{"formula": "tetragonal ScSi2", "sg": "I41/amd", "expt.": "ScSi2 (P6/mmm): volume 14.97 Å³/atom (diffraction)", "xc": "r²SCAN", "volume [A^3/atom]": 17}
{"formula": "orthorhombic Al4CuPdY2", "sg": "Amm2", "xc": "HSE", "lowest optical-branch frequency at the BZ center (negative for an imaginary mode) [cm⁻¹]": 108.5}
{"formula": "monoclinic CrLiF4", "sg": "P21/c", "xc": "HSE", "calculated band gap [eV]": 5.2}
{"formula": "orthorhombic CaGeN2", "sg": "Pna21", "xc": "r2SCAN+SOC", "valence-band spin-splitting energy [meV]": 2, "CB spin splitting [meV]": 0.00}
{"formula": "monoclinic ZrGaLaO5", "sg": "C2/c", "xc": "r²SCAN", "dω/dP of the highest-frequency phonon [cm-1/GPa]": 6.4, "−d ln ω_max/d ln V": 0.88, "minimum Grüneisen coefficient of vibrational modes with wavenumbers of at least 50 cm-1": -2.5, "bulk modulus [GPa]": 109}
{"formula": "rhombohedral TlAsTe2", "sg": "R3m", "case": "(11-20) slab, 6.2 Å thick film", "xc": "r²SCAN", "specific surface energy [J/m^2]": 0.2}
{"formula": "orthorhombic Ta2O5", "sg": "Pnma", "case": "same cell size and shape as V2O5", "expt.": "unstrained Ta2O5 (Amm2): band gap 4.0 eV (powder, diffuse reflectance)", "xc": "HSE", "calculated minimum direct band gap [eV]": 4.926, "50th-percentile optical transition energy [eV]": 9.931}
{"formula": "tetragonal Zn5TeSe4", "sg": "I-4m2", "case": "vanadium substituting for Zn, atomic position 4e: 0, 0, 0.19", "xc": "HSE", "transition level ε(+/0) measured from the VBM [eV]": 0.87, "transition level ε(+/0) measured down from the CBM [eV]": 1.19}